Compound; Space group; Method; Remark; Highest zone-center phonon frequency [cm⁻¹]; measured
BMn₆Si₂; P6̄2m; r2SCAN; without LO-TO splitting; 590; -
Al₃In₃P₂Sb₄; P3m1; GAM; without LO-TO splitting; 403; -
Sr4F9; I4/mmm; r2SCAN; "has imaginary modes; without LO-TO splitting"; 349; -
B₂Ga₂InSb₅; R3m; MACE-MPA-0 (machine-learned potential); without LO-TO splitting; 472; -
F₂Fe; Pbcn; r²SCAN+U; "has imaginary modes; without LO-TO splitting"; 499; F2Fe (P42/mnm): highest zone-centre phonon 494 cm⁻¹ (Raman)
Cs₂GeH₆O₆; R3̄; optPBE-vdW; without LO-TO splitting; 3573; -
Cu₂C₅NH₄SCl; Pc; r2SCAN; without LO-TO splitting; 3185; -
MgSe₈Zn₇; I4̄2m; PET-OMat-S+D3(BJ) (machine-learned potential); without LO-TO splitting; 316; -